First-principles data

formula & space group & system & method & remark & result & experiment \\
\hline
ScMg3Co8 & P3m1 & - & r2SCAN & - & modulus of rigidity 49.3 GPa; elastic modulus 131 GPa; Poisson ratio 0.33; D$_{calc}$ 6.11 g cm⁻³; hydrostatic bulk modulus 129 GPa; universal elastic anisotropy index 0.44 & - \\
RbV2IO8 & C2/m & - & r²SCAN shifted to the HSE06 gap & - & n(0) 2.13; electronic part of the relative permittivity (ε$_{el}$) 4.52; refractive index at 589 nm 2.29; long-wavelength birefringence 0.112; birefringence at a wavelength of 589 nm 0.208; lowest photon energy with direct absorption coefficient α$_{dir}$ ≥ 1 μm⁻¹ 2.96 eV & - \\
CuHgMn2O6 & C2/m & - & r²SCAN+U & - & magnitude of the Cu spin magnetic moment with spin-orbit coupling 0.66 Bohr magnetons; magnitude of the Mn spin magnetic moment with spin-orbit coupling 2.59 Bohr magnetons & - \\
Cs$_3$Ba(PO$_4$)$_2$ & C2/m, no. 12 & - & r2SCAN & - & electron effective mass m* 1.70 m_0 & - \\
chromium germanide Cr$_3$Ge & Pm$\bar{3}$n, no. 223 & aluminum on the germanium site (Al$_{\mathrm{Ge}}$), 1 in 8 & r²SCAN+rVV10+SOC & - & average DOS within approximately ±0.4 eV of the Fermi level 0.694 states/eV per atom & - \\
Cs$_2$CrClBr$_5$ & I4mm, no. 107 & -1.2% biaxial strain in the (001) plane & HSE06 & - & largest local magnetic moment (spin contribution) 3.041 Bohr magnetons & - \\
A15 V3Ge & Pm-3n & - & PBEsol & - & formation energy -0.39 eV/atom & formation enthalpy = -141.2 kJ/mol (cubic, 298 K) \\
bismuth zinc fluoride BiZnF$_5$ & C2/c, no. 15 & - & r²SCAN shifted to the HSE06 gap + SOC & - & principal refractive index at 589 nm (axis inclined 4° to c) 1.65; refractive index at 589 nm nearly normal to the bc plane 1.68; refractive index along the b axis at 589 nm 1.68 & - \\
intermetallic Ni$_2$CuAl & P4/mmm, no. 123 & - & RPA@r²SCAN & - & formation energy -0.35 eV/atom & Ni2CuAl (alloy, Pm-3m): formation enthalpy = -155.6 kJ/mol (high-temperature direct reaction calorimetry) \\
nickel cobalt sulfide NiCoS$_4$ & P2$_1$/c, no. 14 & - & r2SCAN & - & μ_0M_s 0.13 T; electron spin polarisation at ε$_F$ 100 % & - \\
SiC & P3m1 & interstitial H & HSE06 & - & (+/−) thermodynamic transition level above the valence band edge 1.74 eV; (+/−) thermodynamic transition level below the conduction band edge 0.89 eV & - \\
intermetallic HfCoGa$_5$ & P4/mmm, no. 123 & - & PBEsol & - & average DOS within approximately ±0.2 eV of the Fermi level 0.356 states/eV per atom & - \\
indium iron iridium oxide In$_3$FeIr$_4$O$_{14}$ & R$\bar{3}$m, no. 166 & - & HSE06 & doubtful & calculated energy band gap 0.00 eV & - \\
GaSbO$_4$ (gallium antimonate) & Cmmm, no. 65 & - & r²SCAN+U & - & magnetic moment per atom 0.00 μ_B/atom & - \\
Cs$_2$TeBr$_2$F$_4$ & I4/mmm, no. 139 & - & r²SCAN+rVV10 shifted to the HSE06 gap & - & calculated optical absorption onset relative to E$_g$ 0.00 eV; lowest photon energy with direct absorption coefficient α$_{dir}$ ≥ 10 μm⁻¹ 3.24 eV; α$_{dir}$(589 nm) 0.00 per μm; limiting efficiency of a 0.5-micrometre-thick solar cell based on the direct absorption spectrum 2.6 % & - \\
P_Si at the C49-TiSi$_2$(131)/Si(111) interface & - & 1.3×10¹⁴ per cm² & HSE06 & the reference site may not be converged; an idealized interface; the same calculation in r2SCAN failed its lab check & E(impurity at interface) − E(impurity in bulk Si) -1.30 eV; segregation energy from bulk C49-TiSi$_2$ -0.97 eV; partitioning energy of the impurity between C49-TiSi$_2$ and Si, referenced to bulk Si -0.32 eV & - \\
AgLi2AcBi2 & P-3m1 & - & TASK & - & directional harmonic mean hole mass ⟨1/m$_h$*⟩⁻¹ 0.269 m_0 & - \\
LaRu$_{0.25}$Co$_{0.75}$Si & P4/nmm, no. 129 & random alloy & r²SCAN+rVV10 & - & formation energy -0.69 eV/atom & - \\
In$_3$AsSe$_3$ & R3m, no. 160 & neutral missing selenium atom (v$_{\mathrm{Se}}$), Se-rich & r²SCANh & - & energy of formation 2.69 eV & - \\
Y$_8$CTe$_3$Se$_3$ & R$\bar{3}$m, no. 166 & - & r²SCAN+rVV10 & - & spectral extent of optical hyperbolicity 0.00 eV; average interband ε₂ between 800 and 2500 nm 20 & - \\
Ca$_2$V$_2$O$_6$F & P1, no. 1 & - & PBE+U & - & formation energy -2.99 eV/atom & - \\
tetragonal BaTiO$_3$ (100) on a MgSe$_2$ (100) substrate & - & - & r²SCAN+rVV10 & - & ideal work of separation 0.658 J/m²; minimum interfacial distance 1.99 angstrom; interface dipole Δ -0.694 eV & - \\
Sn4SiTe6 & Cc & - & r²SCAN+rVV10 & - & energy spacing of the two uppermost valence bands 0.01 eV & - \\
Pd7AlGe2 & I4/mmm & - & r2SCAN & - & calculated energy band gap 0.00 eV & - \\